Calculated properties

formula & space group & system & functional & remark & result & lab value \\
\hline
Rb$_{3}$TlO$_{3}$ & C2/m & - & r2SCAN shifted to the HSE06 gap & - & refractive index at long wavelengths 1.84; electronic permittivity 3.39; refractive index at 589 nm 1.94; birefringence at long wavelengths 0.125; birefringence at 589 nm 0.165; Abbe number 8.2 & - \\
Be$_{2}$Ge$_{2}$AsP$_{3}$ & C2 & at 600 kelvin & DFT (r2SCAN) & - & median free path (heat carriers) 200 nm; median speed (heat carriers) 3.4 km/s; median lifetime (heat carriers) 50 ps & - \\
AgF2H & R-3m & - & DFT (PBEsol) & - & volume 14 Å³ per atom & - \\
Y2Ir12P7 & P-3 & - & DFT (r2SCAN) & - & bulk modulus 238 GPa & - \\
YNbPt$_{2}$Sn$_{2}$ & Pmn2$_{1}$ & - & DFT (r2SCAN) & - & electronic permittivity 18.0; ionic permittivity 4.31; refractive index 4.24; birefringence 0.056; reflectance below the gap 0.382; electronic polarisability 26.8 Å³ per formula unit & - \\
C19H16ClNO & P-1 & - & r2SCAN+rVV10 & - & field gradient Vzz (O) 16.9 ×10²¹ V/m²; field gradient's asymmetry (O) 0.58; quadrupole coupling size (O) 10.5 MHz; highest NQR line (O) 2.97 MHz; field gradient Vzz (N) -8.87 ×10²¹ V/m²; field gradient's asymmetry (N) 0.11 & - \\
lithium aluminum nitride (Li$_{3}$AlN$_{2}$) & Ia$\bar{3}$ & Fe$_{Li}$ & r2SCAN with HSE06 band edges & - & emission width at 300 K (electron capture at charge +2) 0.60 eV & - \\
Mg3Sc2O6 & R3m & - & DFT (r2SCAN) & - & static permittivity 13 & - \\
LaH$_{2}$Br & R$\bar{3}$m & pressure: 6 GPa & DFT (LDA) & - & lowest optical phonon at the zone centre (negative if imaginary) 51.30 cm⁻¹ & - \\
La$_{3}$TaO$_{7}$ & P$\bar{1}$ & - & DFT (r2SCAN) & - & bulk over shear modulus 2.13; longitudinal sound speed 5.85 km/s; transverse sound speed 3.14 km/s; mean sound speed 3.51 km/s; Debye temperature 421 K; minimum lattice thermal conductivity 1.1 W/(m K) & - \\
Nb$_{2}$V$_{3}$Si$_{4}$ & P2$_{1}$/c & - & DFT (r2SCAN) & - & bulk modulus 199 GPa & - \\
platinum disulfide (PtS$_{2}$) & R$\bar{3}$m & H$_{i}$ & r2SCAN+rVV10 with HSE06 band edges & - & zero phonon line (hole capture at charge 0) 1.39 eV; relaxation energy (hole capture at charge 0) 0.72 eV; emission peak if radiative (hole capture at charge 0) 0.67 eV; emission width at 300 K (hole capture at charge 0) 0.47 eV & - \\
Rb$_{2}$CuV$_{2}$O$_{4}$(PO$_{4}$)$_{2}$ & P2$_{1}$/c & - & r2SCAN shifted to the HSE06 gap & - & refractive index at 589 nm (at 7° from c) 1.73; refractive index at 589 nm (along b) 1.77; refractive index at 589 nm (nearly perpendicular to the bc plane) 1.87 & - \\
CsZnPO4 & Pnma & - & DFT (r2SCAN) & - & quadrupole coupling size (Zn) 5.88 MHz; highest NQR line (Zn) 1.75 MHz; field gradient Vzz (P) 0.40 ×10²¹ V/m²; field gradient's asymmetry (P) 0.29 & - \\
Ba$_{3}$In$_{2}$Sb$_{4}$ & Pnnm & - & r2SCAN+rVV10 & - & energy above hull 11 meV/atom; cohesive energy 3.51 eV/atom; density 5.52 g/cm³; formation energy with spin-orbit coupling -0.937 eV/atom & - \\
Cr4GaTe4Se4 & F-43m & - & DFT (LDA) & doubtful: it includes the strain energy of another functional's geometry & energy of formation -0.4 eV per atom & - \\
Pt2RhSi & C2/m & - & DFT (r2SCAN) & - & energy of formation -0.6 eV per atom & - \\
BaAuAs & P63/mmc & - & r2SCAN+rVV10 & - & bulk modulus 61 GPa & - \\
Sn$_{2}$SeS & Pmn2$_{1}$ & - & r2SCAN and r2SCAN+rVV10 & - & electronic permittivity 13.8; ionic permittivity 15.4; refractive index 3.71; birefringence 0.264; reflectance below the gap 0.331; electronic polarisability 20.0 Å³ per formula unit & - \\
Sc$_{2}$FeRu$_{5}$Si$_{2}$ & P4/mbm & - & DFT (r2SCAN) & - & nearest neighbours (Ru–Si) 2.33 Å; nearest neighbours (Fe–Ru) 2.60 Å; nearest neighbours (Sc–Si) 2.71 Å & - \\
Sc6AuZn5 & Cmmm & - & DFT (r2SCAN) & - & volume 19 Å³ per atom & - \\
berlinite (aluminum phosphate) & P3$_{1}$21 & - & hybrid DFT (HSE06) & - & electronic permittivity 2.28; refractive index 1.51; birefringence 0.009; reflectance below the gap 0.041; electronic polarisability 5.55 Å³ per formula unit & electronic permittivity 2.32 (in the basal plane, optical value quoted from Weber's handbook), refractive index 1.524 (berlinite, at 589 nm) \\
Cr$_{3}$B$_{4}$ & Immm & - & DFT (r2SCAN) & - & rms displacement at 298 K (Cr, a) 0.053 Å; rms displacement at 298 K (Cr, b) 0.059 Å; rms displacement at 298 K (Cr, c) 0.049 Å; rms displacement at 298 K (B, a) 0.056 Å; rms displacement at 298 K (B, b) 0.067 Å; rms displacement at 298 K (B, c) 0.060 Å & - \\
Y$_{6}$SbTe$_{3}$Se$_{2}$ & C2/m & - & r2SCAN+rVV10 & - & states at Fermi level with spin-orbit coupling 0.43 per eV per atom & - \\
Rb$_{2}$LaNpO$_{6}$ & Fm$\bar{3}$m & - & DFT (r2SCAN) & - & energy above hull 14 meV/atom; cohesive energy 5.51 eV/atom; density 6.17 g/cm³; formation energy with spin-orbit coupling -2.867 eV/atom & - \\
HfZrIr2Co2Pb2 & P-4m2 & - & MACE-MPA-0 (machine-learned potential) & - & energy of formation -0.2 eV per atom & - \\
AgCu2MnS4 & I-42m & - & r2SCAN + spin-orbit coupling & - & orbital moments (spins along a, S) -0.002 μB & - \\
aspartic acid (C$_{4}$H$_{7}$NO$_{4}$) & P2$_{1}$ & - & r2SCAN+rVV10 & - & mean Bader basin volume (C) 6.1 Å³; mean Bader basin volume (H) 3.5 Å³; mean Bader basin volume (O) 16.4 Å³; mean Bader basin volume (N) 12.0 Å³ & - \\
NbPdSi & Pnma & Co$_{Pd}$, 1 in every 8 substituted & hybrid DFT (HSE06) & - & density of states within about 0.4 eV of the Fermi level 0.394 states/eV per atom & - \\
PdPt$_{7}$Ge$_{2}$Bi$_{2}$ & I4/mmm & - & DFT (r2SCAN) & - & quadrupole coupling size (Bi) 65.0 MHz; highest NQR line (Bi) 10.8 MHz & - \\
orthorhombic dicalcium silicide & Pnma & P$_{Si}$, growth conditions most conducive to defect formation & r2SCAN with HSE06 band edges & further charges may be stable & formation energy with Fermi level at valence band top (charge +1) -0.30 eV; formation energy with Fermi level at valence band top (charge 0) 0.40 eV & - \\
K$_{3}$USn$_{2}$Se$_{6}$ & C2/m & - & r2SCAN+rVV10 & - & sizes of spin moments (with spin-orbit coupling, U) 1.26 μB & - \\